{"formula": "VTa", "sg": "No. 63", "xc": "r²SCAN", "density of states at the Fermi energy [per eV per atom]": 0.70}
{"formula": "ordered BaGe0.5Si1.5", "sg": "No. 69", "xc": "r²SCAN", "Im ε_inter at ħω = 3 eV": 7.7, "Im ε_inter at ħω = 5 eV": 7.3}
{"formula": "ScYO3", "sg": "No. 73", "case": "point defect Cl(i)", "xc": "the study of a defect (r²SCAN, against HSE06's band edges, with one trapped carrier's self-interaction removed)", "formation energy of the defect with the Fermi level at mid-gap, under growth conditions that favour it [eV]": 2.76, "ΔEf of the interstitial (EF at mid-gap, μ of the pure element) [eV]": 1.56}
{"formula": "(01-18) InCdPSe surface", "sg": "No. 160", "xc": "r²SCAN+rVV10", "surface energy σ [J m⁻²]": 0.65}
{"formula": "stranskiite (CuZn2As2O8)", "measured": "refractive index 1.842 (at 589 nm, middle principal value)", "xc": "r²SCAN and HSE06", "clamped-ion dielectric permittivity ε(∞)": 3.33, "ionic contribution to the dielectric constant": 4.79, "index of refraction": 1.82, "Δn": 0.104, "below-gap reflectance": 0.085, "αe [Å³ per formula unit]": 16.2}
{"formula": "film of NbIr(101) on AlGa3N4(010) [wurtzite (11-20)]", "xc": "r²SCAN+rVV10", "minimum atom–atom distance between film and substrate [Å]": 1.98, "interface dipole potential step ΔV [eV]": -0.03}
{"formula": "Ca8Ag2Al", "sg": "C2/m", "xc": "r²SCAN", "hyperbolic bandwidth [eV]": 0.00, "mean interband ε″ (800–2500 nm)": 41}
{"formula": "Ta3LaO9", "sg": "No. 12", "case": "point defect La(i)", "xc": "r²SCAN with HSE06 band edges", "remark": "further charges may be stable; Its formation energy is below zero at every Fermi level, so either the crystal takes up this defect in bulk, or a competing phase that would limit it isn't listed", "(+3/+2) thermodynamic transition level above the valence band edge [eV]": 3.78, "(+3/+2) thermodynamic transition level below the conduction band edge [eV]": 0.01, "(+2/+1) thermodynamic transition level above the valence band edge [eV]": 3.79, "(+2/+1) thermodynamic transition level below the conduction band edge [eV]": 0.00, "(+1/0) thermodynamic transition level above the valence band edge [eV]": 3.79, "(+1/0) thermodynamic transition level below the conduction band edge [eV]": 0.00}